Computed values

RhPdSe₄ [P2/m] was studied in r2SCAN+rVV10, where its worst-axis resistivity scaling figure of merit ρ0 × λ equals 32.2 ×10⁻¹⁶ Ω m².

Ga₂IrRhLa [I-4m2] was studied in r²SCAN, where its Vzz at the Ga nucleus equals -2.68 ×10²¹ V/m², its quadrupole asymmetry parameter for gallium equals 0.53, its modulus of the gallium nuclear quadrupole coupling e²Qq/h equals 11.1 MHz and its highest pure quadrupole resonance frequency of gallium equals 5.80 MHz.

Pa₂K₂O₅F₂ [I4/mmm] was studied in r²SCAN, where its in-plane (ab) hole effective mass equals 0.65 m_e.

Within r²SCAN, Al₃PtRh₂ [P4/mmm] is found to have a ΔEf of -1.09 eV/atom.

Bi₂Hf₆As [P-62m] (in the Hf₆Sb₂As lattice) was studied in HSE, where its N(E) within ~0.2 eV of EF equals 0.472 states/eV per atom.

SrTiP₂O₈ [C2/c] was studied in r²SCAN, where its avg. Bader charge (Sr) equals 1.72 e, its avg. Bader charge (Ti) equals 2.45 e, its avg. Bader charge (P) equals 3.89 e and its avg. Bader charge (O) equals -1.49 e.

TaSeS [P3m1] was studied in r2SCAN+rVV10, where its Fermi-level DOS including spin-orbit effects equals 0.54 per eV per atom.

Within r2SCAN+rVV10 with HSE06 band edges, P-3m1 BaMg2Bi2(10-11) on P42/mmc PtS(110) is found to have a ΔEv (BaMg₂Bi₂ relative to PtS) of 1.15 eV.

InCuPdZr [F-43m] was studied in r²SCAN, where its average volume per atom equals 17.1 Å³ per atom.

Within r2SCAN + SOC, SnCdGeAsP [P1] (remark: The undoped crystal's own electrons and holes change the coefficient by 10 μV/K or more up to 10²⁰ per cm³ at 300 K, up to 10²⁰ at 600 K and up to 10²⁰ at 900 K, and the second set's often at heavier doping and lower temperature too. Those values, of which some even have their sign reversed, hang on the overlap, and on giving electrons and holes the same relaxation time. r2SCAN can close a real gap. HSE06 gives these bands a gap of 0.04 eV) is found to have an undoped electrical conductivity over relaxation time at 300 K of 6.8 ×10¹⁸ per Ω m s, an undoped electrical conductivity over relaxation time at 600 K of 9.8 ×10¹⁸ per Ω m s and an undoped electrical conductivity over relaxation time at 900 K of 14 ×10¹⁸ per Ω m s.

amorphous Ge₀.₀₆Sb₀.₄Te₀.₅₄ was studied in r2SCAN+rVV10 (remark: a learned potential made the glass), where its harmonic specific heat at 100 K equals 0.171 kJ/(kg K), its harmonic specific heat at 150 K equals 0.188 kJ/(kg K), its harmonic specific heat at 200 K equals 0.195 kJ/(kg K), its harmonic specific heat at 250 K equals 0.198 kJ/(kg K), its harmonic specific heat at 300 K equals 0.200 kJ/(kg K) and its harmonic specific heat at 400 K equals 0.202 kJ/(kg K).

Within r²SCAN, Zr₂HfSe₄ [C2/m] is found to have a per-atom electron population of the occupied Hf(5d) states of 2.9, a per-atom electron population of the occupied Zr(4d) states of 3.1, an occupied Zr 4d band center relative to the Fermi level of -2.76 eV, a per-atom electron population of the occupied Se(4p) states of 4.5 and an occupied Se 4p band center relative to the Fermi level of -4.32 eV.

SbI3Br2Cl6 [P-1] was studied in r2SCAN+rVV10, where its B/G equals 1.87, its longitudinal elastic wave velocity (vl) equals 2.25 km/s, its transverse acoustic velocity equals 1.26 km/s, its vm equals 1.40 km/s, its Debye temperature (ΘD) equals 130 K and its glass limit of κ_lat equals 0.26 W/mK.

Within HSE, Gd2S3-type Sc2O3 [Pnma] is found to have a theoretical Eg (direct) of 3.97 eV and a theoretical Eg (with SOC) of 3.96 eV. As measured, Sc2O3 (Ia-3) has a band gap of 6.3 eV. As measured, Sc2O3 (cubic, Ia-3) has a band gap of 6.0 eV.

Within r²SCAN, Ga₇Ir₅Y₆ [P6₃/mcm] is found to have an avg. Bader charge (Y) of 1.61 e, an avg. Bader charge (Ir) of -1.72 e and an avg. Bader charge (Ga) of -0.15 e.

Within HSE, Ca₂RbCsSb₂ [P4mm] (in the CsRbCa₂Bi₂ lattice) is found to have an average nearest-neighbour interatomic distance of 3.475 Å and an avg. NN distance at the Sb site (4 neighbors) of 3.207 Å.

Within r²SCAN, IrSr₃O₆ [R-3] is found to have an energy above hull (E_hull) of 38 meV/atom, a cohesive energy of the solid of 5.22 eV/atom, a theoretical density of 5.75 g/cm^3 and a formation enthalpy with spin-orbit coupling of -2.276 eV/atom.

Within r2SCAN with HSE06 band edges, Mo₂N deposited on 3C-SiC (100) (remark: this method failed its lab check) is found to have an electron injection barrier of 0.69 eV and a hole injection barrier of 1.53 eV.

fluorite-type NiSi₂ (110)/cubic GeTe (100) was studied in r2SCAN+rVV10 (remark: this method failed a lab check: work of separation), where its ideal work of separation (W_sep) equals 0.946 J/m2.

Within HSE, Pu₂NpRb₂S₆ [C2/m] is found to have a theoretical Eg (direct) of 1.96 eV.

Within r2SCAN+rVV10 shifted to the HSE06 gap, U₂BaCs₂Se₇ [I4/mmm] is found to have a long-wavelength limit of the optical refractive index n∞ of 2.64, an ε∞ of 6.99, an index of refraction n for 589 nm light of 2.66, a birefringence in the long-wavelength limit of 0.042, a birefringence at 589 nm of 1.160 and an absorption threshold for vertical transitions at α = 1 μm⁻¹ of 1.65 eV.

Within GGA-PBEsol, a neutral Zn-on-S antisite in H2ZnSO5 [C2/c] (36-atom cell) is found to have a theoretical widest band gap in the vicinity of the Fermi level of 3.949 eV and a theoretical occupied-unoccupied gap of 0.000 eV.

The (101) surface of WMo2B2 [Cmmm] was studied in r²SCAN, where its E_surf equals 2.91 J/m2.

Within r2SCAN+rVV10 with HSE06 band edges, V on Ga's site in BaGa2Se4 [Cccm] is found to have a (0/+) defect level above the top of the valence band of 0.83 eV, a (0/+) defect level below the bottom of the conduction band of 1.98 eV, a (-/0) defect level above the top of the valence band of 2.49 eV and a (-/0) defect level below the bottom of the conduction band of 0.32 eV.